Calculated properties

- LaCeN2 in R-3m: r2SCAN lanthanum phonon band centre 124 cm-1, cerium phonon band centre 134 cm-1, nitrogen phonon band centre 275 cm-1
- wurtzite-stannite CZTS: r2SCAN κ_lat along the a axis at room temperature from the phonon Boltzmann equation in r2SCAN 9.47 W/mK, lattice thermal cond. κ_latt ∥ b (T = 300 K, r2SCAN, Boltzmann eq.) 8.14 W/mK, lattice thermal conductivity κL in the c direction at room temperature from the phonon BTE with the r2SCAN functional 9.19 W/mK, thermal-conductivity-weighted median phonon mean free path at room temperature from r2SCAN BTE calculations 191.7 nm, average lattice thermal conductivity κL at room temperature without isotope scattering (Boltzmann transport equation, r2SCAN) 9.04 W/mK, 4-phonon to total scattering rate ratio for heat-carrying modes (phonon BTE, r2SCAN, 300 K) 17.0 % [experiment: Cu2ZnSnS4 (I-4): thermal conductivity = 5.1 W/(m K) (single crystal, 295 K, 3-omega method)]
- Ti₃MoN₅ in C2/m: r2SCAN theoretical density 5.56 g/cm3, cohesive energy of the solid 6.30 eV/atom, electronic density of states at the Fermi level N(EF) 0.18 per eV per atom
- YZr₂VO₈ in I4̄2m, (0 0 1) surface: r2SCAN γ_surf 0.93 J/m2
- CaAu₄InGa₂ in R3̄m: r2SCAN bare conduction-electron plasma energy Ep 5.95 eV, lowest principal unscreened plasma frequency 3.78 eV, lowest bulk plasmon energy 11.99 eV, localised surface plasmon Q factor (−ε1/ε2) for 633 nm light 0.81, absorptance averaged over the solar spectrum in the opaque limit 26 %, VLT (10 nm film) 22 %
- Li2SiTeO6 in R3: diffusion Monte Carlo on cohesion (with LDA's fixed nodes, against r2SCAN) DMC correction to E_coh -0.09 eV/atom
- Gd₂Bi₂O₇ in Fd3̄m: r2SCAN V/N 14.7 A^3/atom
- Tl₂Mg₂O₅ in P6₃/mmc: HSE06 calculated smallest direct gap 1.51 eV
- Ba₂AgGe₃ in Fmmm: r2SCAN ρλ figure of merit along the worst transport axis 210 ×10⁻¹⁶ Ω m²
- AgBiP2S6 in P-1: OFR2 enthalpy of formation -0.30 eV/atom
- ordered Hf₂.₅Zr₂.₅Sn₃ in Amm2: r2SCAN V/N 22.3 A^3/atom
- Hf₃Au₄Si₂ in P6̄2m: r2SCAN lightness (L*) 75, a* 1, b* -6, C*ab 6
- In₃PAsSb in Pm, -2.4% uniaxial deformation along [100]: SCAN reflectance at 589 nm 39.50 %, index of refraction n for 589 nm light 3.968, index of refraction n for 193 nm light 1.028, extinction coefficient at 193 nm 2.322
- μ-phase Ta₇Fe₆, (0001) surface: r2SCAN γ_surf 2.81 J/m2
- MnIr₄CuAl₂ in P4/mmm: r2SCAN V/N 13.4 A^3/atom
- Y₆ZnGe₂S₁₄ in P3: r2SCAN (remark: signs depend on the cell's orientation) e11 component of the piezoelectric stress tensor -0.06 C/m2, e14 component of the piezoelectric stress tensor 0.06 C/m2, e15 component of the piezoelectric stress tensor 0.10 C/m2, e22 component of the piezoelectric stress tensor -0.05 C/m2, e31 component of the piezoelectric stress tensor 0.25 C/m2, e33 component of the piezoelectric stress tensor -1.98 C/m2
- SrSiN2 in P21/c, S on N's site, site 4e at 0.29 0.09 0.92: r2SCAN with HSE06 band edges (remark: further charges may be stable) no-phonon line energy for hole trapping by the defect in charge state 0 3.12 eV, relaxation energy for hole capture in charge state 0 1.63 eV, average phonon energy ⟨ħω⟩ for hole trapping at a defect of charge 0 55 meV, HR factor S, lower limit (h⁺ capture, charge state 0) 29.6, classical activation barrier to radiationless hole capture at a centre of charge 0 0.34 eV, peak emission energy Eem for hole capture at charge 0 (if radiative) 1.49 eV
- SrGeBi in Cmcm: r2SCAN+rVV10 density of states at the Fermi level 0.39 per eV per atom
- Rb₄ThMo₄O₁₆ in C2/c, niobium substitutional on molybdenum (NbMo), site (0.05, 0.25, 0.47), multiplicity 8, Wyckoff letter f: r2SCAN with HSE06 band edges (remark: further charges may be stable) (+1/-1) transition level above the valence band 1.39 eV, (+1/-1) transition level below the conduction band 3.76 eV
- magnesium boron nitride in P4/mmm, +3% equibiaxial strain in (001): LDA calculated band gap 0.00 eV
- Cu₂MnSb in P4/mmm: r2SCAN ρλ figure of merit along the worst transport axis 17.1 ×10⁻¹⁶ Ω m²
- HfNi₆Ge₆ in P6/mmm: PET-OMat-S (machine-learned potential) lowest optical-branch frequency at the BZ center (negative for an imaginary mode) -67.09 cm-1
- BaMn3Co8Sn3As2 in P4/mmm: r2SCAN theoretical density 8.13 g/cm3, energy relative to competing phases 57 meV per atom, cohesive energy of the solid 4.09 eV/atom, electronic density of states at the Fermi level N(EF) 0.43 per eV per atom
- MgPbSe₂ in P3̄m1: optB88-vdW lowest optical-branch frequency at the BZ center (negative for an imaginary mode) 58.70 cm-1
- Nd2Ni2Al in Immm, (101) surface, ending in half a plane of Al over Nd: r2SCAN mean tensile surface stress (τ11 + τ22)/2 1.2 N/m
- PdPt₂Ge₄ in C2/m: r2SCAN reflectance at 450 nm 50 %, reflectance at 550 nm 58 %, reflectance at 633 nm 59 %, reflectance at 650 nm 59 %
- Sr₃TlBi₂ in Immm: r2SCAN+rVV10 thallium electric field gradient (Vzz) -32.9 ×10²¹ V/m², quadrupole asymmetry parameter for thallium 0.12, bismuth electric field gradient (Vzz) -19.4 ×10²¹ V/m², quadrupole asymmetry parameter for bismuth 0.38, magnitude of e²qQ/h at the Bi site 198 MHz, highest Bi NQR frequency 32.5 MHz
- MgFePt2 in P4/mmm, +1% biaxial strain in the (001) plane: HSE06 lowest optical-branch frequency at the BZ center (negative for an imaginary mode) 74.66 cm-1
- kieserite-type NiSeO₄·H₂O: r2SCAN+U B/G 2.03, longitudinal wave speed cL 5.05 km s⁻¹, transverse sound velocity 2.76 km s⁻¹, Debye-averaged speed of sound 3.07 km s⁻¹, θD 420 K, minimum lattice thermal conductivity 1.2 W/mK
- Fr₂Na₃I₅ in C2/m, silver substitutional on sodium (AgNa) (6-fold site), 1 in every 9 substituted: PBEsol energy of substitution 2.50 eV
- amorphous La2Hf2O7, Ta on Hf's site, mean over sites: r2SCAN (remark: the same calculation in HSE06 failed its lab check; a learned potential made the glass) (+1/0) donor level above the valence band 3.63 eV, acceptor ionization energy (0/-1) 3.64 eV, (+1/-1) transition level above the valence band 3.64 eV
- Ca(HF)(AsF₆)₂ in P2₁/c: r2SCAN V/N 13.6 A^3/atom [experiment: volume = 13.47 Å³/atom (diffraction)]